When a random solid solution of Zr₀.₉₅Sn₀.₀₅O₂ in No. 14 is calculated with HSE06, the theoretical band gap with spin-orbit coupling is 5.05 eV and the theoretical least direct gap is 5.12 eV. When Ce2SbO2 in I4/mmm is calculated with r2SCAN, the theoretical band gap is 0.00 eV. When InGaBP3 in P63mc (-2% biaxial strain in the (0001) plane) is calculated with HSE06, the volume is 18.3 Å³ per atom. When SrMnGe₂S₆ in No. 15 is calculated with HSE06, the theoretical least direct gap is 2.86 eV. When the (100) surface plane of Ti₂TaNb₈ in No. 12 (11.6 Å thick) is calculated with HSE06, the theoretical band gap is 0.00 eV. We ran r2SCAN+rVV10 on C20H20S4Sn in I-4 and found that its electrons per atom (filled shells, Sn 5s) is 1.0, its band centre from the valence band top (filled shells, Sn 5s) is -7.71 eV, its electrons per atom (filled shells, Sn 5p) is 1.8, its band centre from the valence band top (filled shells, Sn 5p) is -3.44 eV, its electrons per atom (filled shells, C 2p) is 3.2 and its band centre from the valence band top (filled shells, C 2p) is -4.47 eV. When electron carriers in CuScTe₂ in No. 12 is calculated with HSE06 + SOC, the highest power factor over relaxation time (300 K) is 16 ×10¹⁰ W/(m K² s), the highest power factor over relaxation time (600 K) is 46 ×10¹⁰ W/(m K² s) and the highest power factor over relaxation time (900 K) is 73 ×10¹⁰ W/(m K² s). We ran r2SCAN on La₂Cu₂SnGe in No. 187 and found that its theoretical band gap with spin-orbit coupling is 0.00 eV. We ran r2SCAN on Zr₃Pt₆Fe₂Co in No. 12 (remark: doubtful: the result may have an error that comes from the set-up or the analysis) and found that its lowest optical phonon at the zone centre (negative if imaginary) is -262.9 cm⁻¹. We ran r2SCAN+U on SrAlPuO₆ in No. 163 and found that its other spins edge below the valence band top is 0.10 eV and its other spins edge above the conduction band bottom is 0.29 eV. When Li on Mg's site in MgTa2O6 in Pbcn is calculated with DD-RSH-CAM (remark: further charges may be stable), the transition level above valence band (0/-1) is 1.86 eV and the transition level below conduction band (0/-1) is 5.27 eV. When P (phosphorus) in No. 205 is calculated with r2SCAN+D3(BJ), the volume is 35.0 Å³ per atom. As measured, P (Cmce) has a volume of 19.03 Å³/atom (293 K, diffraction).